According to SevenNet-l3i5 (machine-learned potential), Ta6FeGa2 in P-62m has a C44 of 55.29 GPa, a largest normal-mode wavenumber at the simulation cell's Brillouin-zone center of 222.8 cm⁻¹, a Poisson's ratio (Voigt–Reuss–Hill average) of 0.372, a polycrystalline longitudinal sound velocity of 3.983 km/s, a polycrystalline transverse sound velocity of 1.796 km/s and a Debye temperature ΘD from the average sound velocity of 234.7 K.
At the PET-OMAD-S (machine-learned potential) level, chalcopyrite ZnSiP2 in I-42d shows a C44 of 69.27 GPa, a Poisson's ratio (Voigt–Reuss–Hill average) of 0.254, a polycrystalline longitudinal sound velocity of 6.816 km/s, a polycrystalline transverse sound velocity of 3.915 km/s and a Debye temperature ΘD from the average sound velocity of 487.6 K. Measurements on it find a Debye temperature of 445 K (chalcopyrite, calorimetric, 0 K value, low-temperature specific heat).
According to HSE, full-Heusler Co2FeGe has a C44 of 137.0 GPa, a maximum local spin moment of 3.309 Bohr magnetons, a Poisson's ratio (Voigt–Reuss–Hill average) of 0.273, a polycrystalline longitudinal sound velocity of 6.213 km/s, a polycrystalline transverse sound velocity of 3.473 km/s and a Debye temperature ΘD from the average sound velocity of 507.2 K.
At the PET-OMAD-S (machine-learned potential) level, ordered CdS0.6Te0.4 in R3m shows a C44 of 12.75 GPa, a Poisson's ratio (Voigt–Reuss–Hill average) of 0.362, a polycrystalline longitudinal sound velocity of 3.598 km/s, a polycrystalline transverse sound velocity of 1.672 km/s and a Debye temperature ΘD from the average sound velocity of 184.0 K.
At the HSE level, IrRhCdAl in F-43m shows a C44 of 89.80 GPa, a Poisson's ratio (Voigt–Reuss–Hill average) of 0.321, a polycrystalline longitudinal sound velocity of 5.043 km/s, a polycrystalline transverse sound velocity of 2.589 km/s and a Debye temperature ΘD from the average sound velocity of 351.6 K.
According to MACE-MPA-0 (machine-learned potential), Zr6CN2 in P-31m has a C44 of 45.09 GPa, a Poisson's ratio (Voigt–Reuss–Hill average) of 0.284, a polycrystalline longitudinal sound velocity of 5.812 km/s, a polycrystalline transverse sound velocity of 3.192 km/s and a Debye temperature ΘD from the average sound velocity of 414.9 K.
At the MACE-MPA-0 (machine-learned potential) level, Sc2CuGa3 in P3m1 shows a C44 of 65.31 GPa, a Poisson's ratio (Voigt–Reuss–Hill average) of 0.204, a polycrystalline longitudinal sound velocity of 5.235 km/s, a polycrystalline transverse sound velocity of 3.192 km/s and a Debye temperature ΘD from the average sound velocity of 404.6 K.
At the PET-OMAD-S (machine-learned potential) level, Ga2Al4AsBi5 in P3m1 shows a C44 of 19.23 GPa, a Poisson's ratio (Voigt–Reuss–Hill average) of 0.292, a polycrystalline longitudinal sound velocity of 3.387 km/s, a polycrystalline transverse sound velocity of 1.835 km/s and a Debye temperature ΘD from the average sound velocity of 195.7 K.
At the PET-MAD-S 1.6 (machine-learned potential) level, ScTlGeI6 in P312 shows a C44 of 6.15 GPa, a Poisson's ratio (Voigt–Reuss–Hill average) of 0.306, a polycrystalline longitudinal sound velocity of 1.968 km/s, a polycrystalline transverse sound velocity of 1.041 km/s and a Debye temperature ΘD from the average sound velocity of 99.08 K.
According to PET-OMat-S (machine-learned potential), Cd2Hg5Te7 in R3m has a C44 of 13.14 GPa, a Poisson's ratio (Voigt–Reuss–Hill average) of 0.306, a polycrystalline longitudinal sound velocity of 2.829 km/s, a polycrystalline transverse sound velocity of 1.496 km/s and a Debye temperature ΘD from the average sound velocity of 149.6 K.
At the SevenNet-l3i5 (machine-learned potential) level, LaYAgCu in P4mm shows a C44 of 18.66 GPa, a Poisson's ratio (Voigt–Reuss–Hill average) of 0.360, a polycrystalline longitudinal sound velocity of 3.471 km/s, a polycrystalline transverse sound velocity of 1.624 km/s and a Debye temperature ΘD from the average sound velocity of 188.2 K.
At the PET-OMAD-S (machine-learned potential) level, zircon (ZrSiO4) shows a C44 of 101.4 GPa, a Poisson's ratio (Voigt–Reuss–Hill average) of 0.297, a polycrystalline longitudinal sound velocity of 8.603 km/s, a polycrystalline transverse sound velocity of 4.622 km/s and a Debye temperature ΘD from the average sound velocity of 692.9 K. Measurements on ZrSiO4 (I41/amd) find a C44 of 113.6 GPa (ultrasonic pulse superposition and phase comparison), a Poisson's ratio of 0.25 (zircon, 298 K), a longitudinal speed of sound of 8.935 km/s (zircon, single crystal, 298 K, Hill average from single-crystal elastic constants, ultrasonic pulse), a transverse speed of sound of 4.828 km/s (zircon, single crystal, 298 K, Hill average from single-crystal elastic constants, ultrasonic pulse) and a Debye temperature of 725 K (zircon, from elastic constants).
According to MACE-MPA-0 (machine-learned potential), MgZrCoRh in P-42m (same cell size and shape as MgZrRuRh) has a C44 of 52.06 GPa, a Poisson's ratio (Voigt–Reuss–Hill average) of 0.296, a polycrystalline longitudinal sound velocity of 4.843 km/s, a polycrystalline transverse sound velocity of 2.609 km/s and a Debye temperature ΘD from the average sound velocity of 341.5 K.
At the PET-OMAD-S (machine-learned potential) level, Mg2CdBN3 in P63/mmc shows a C44 of 12.79 GPa, a Poisson's ratio (Voigt–Reuss–Hill average) of 0.386, a polycrystalline longitudinal sound velocity of 5.999 km/s, a polycrystalline transverse sound velocity of 2.586 km/s and a Debye temperature ΘD from the average sound velocity of 364.7 K.
At the MACE-MPA-0 (machine-learned potential) level, HfTaAu in P4/nmm shows a C44 of 78.19 GPa, a Poisson's ratio (Voigt–Reuss–Hill average) of 0.342, a polycrystalline longitudinal sound velocity of 3.921 km/s, a polycrystalline transverse sound velocity of 1.923 km/s and a Debye temperature ΘD from the average sound velocity of 241.1 K.
According to GGA-PBEsol, ordered Cd0.25Hg0.75Te in I-42m has a C44 of 20.59 GPa, a Poisson's ratio (Voigt–Reuss–Hill average) of 0.348, a polycrystalline longitudinal sound velocity of 2.871 km/s, a polycrystalline transverse sound velocity of 1.387 km/s and a Debye temperature ΘD from the average sound velocity of 142.5 K.
At the PET-OMat-S (machine-learned potential) level, Cr3Co4Ge2 in P-3m1 shows a C44 of 54.47 GPa, a Poisson's ratio (Voigt–Reuss–Hill average) of 0.354, a polycrystalline longitudinal sound velocity of 5.442 km/s, a polycrystalline transverse sound velocity of 2.585 km/s and a Debye temperature ΘD from the average sound velocity of 379.6 K.
According to GGA-PBEsol, HfMoSn in I4mm has a C44 of 90.40 GPa, a Poisson's ratio (Voigt–Reuss–Hill average) of 0.275, a polycrystalline longitudinal sound velocity of 4.836 km/s, a polycrystalline transverse sound velocity of 2.696 km/s and a Debye temperature ΘD from the average sound velocity of 336.2 K.